Simulation summary

With r2SCAN meta-GGA, we obtain for Pt substituting for Ni in NiRhF6 in R-3 (1 in 4) a lattice constant a of 4.888 Å, a lattice constant c of 13.58 Å, a mean distance from the doped site to its 6 nearest neighbours of 1.977 Å and a change in volume per atom of -0.394 %.
When S (P21/c) is measured, a = 9.68, b = 7.641, c = 9.409 Å (163 K, X-ray structure analysis, on the paper's own axes). When S (monoclinic, P21/c) at ambient pressure is measured, the density is 2 g/cm³ (298 K). Calculations on S in P21/c (under 2 GPa pressure) with r2SCAN+D3(BJ) yield a lattice constant a of 9.391 Å, a lattice constant c of 8.894 Å, a density of 2.452 g/cm³, a mean distance to the nearest neighbour of 2.001 Å, a shortest distance from S to its first shell of neighbours of 1.973 Å and a longest distance from S to its first shell of neighbours of 2.182 Å.
Calculations on substitutional H on the F site (4-fold site) in AgF6Na2Sc in R3 (1 out of 24) with HSE06 hybrid DFT yield a lattice constant a of 5.760 Å, a lattice constant c of 15.38 Å, a mean distance from the doped site to its 4 nearest neighbours of 2.170 Å and a change in volume per atom of 0.192 %.
With r2SCAN meta-GGA, we obtain for W8NbMo in P-1 a lattice constant a of 5.272 Å, a lattice constant b of 5.273 Å, a lattice constant c of 6.350 Å, a density of 17.17 g/cm³, a mean distance to the nearest neighbour of 2.739 Å and a shortest distance from Nb to its first shell of neighbours of 2.761 Å.
With r2SCAN meta-GGA, we obtain for substitutional Zr on the La site in AuLaS2 in Pbcm (1 out of 8) a lattice constant a of 6.242 Å, a lattice constant b of 7.308 Å, a lattice constant c of 7.866 Å, a mean distance from the doped site to its 11 nearest neighbours of 3.063 Å and a change in volume per atom of -2.715 %.
Calculations on SOCl2 in P21/m (at 4 GPa) with r2SCAN+D3(BJ) yield a lattice constant a of 3.884 Å, a lattice constant b of 9.712 Å, a lattice constant c of 4.120 Å, a density of 2.551 g/cm³, a mean distance to the nearest neighbour of 1.771 Å and a shortest distance from Cl to its first shell of neighbours of 2.104 Å.
In the lab, CCr2Ge (P63/mmc) shows a = 2.95, c = 12.08 Å (MAX phase). Calculations on CCr2Ge MAX phase with revPBE yield a lattice constant a of 2.964 Å and a lattice constant c of 12.076 Å.
Experiment gives La3CuO2S3 (Pnma) a = 14.032, b = 3.934, c = 12.521 Å (diffraction, on the paper's own axes). With vdW-DF3-opt2, we obtain for La3CuO2S3 in Pnma a lattice constant a of 13.976 Å, a lattice constant b of 3.916 Å and a lattice constant c of 12.446 Å.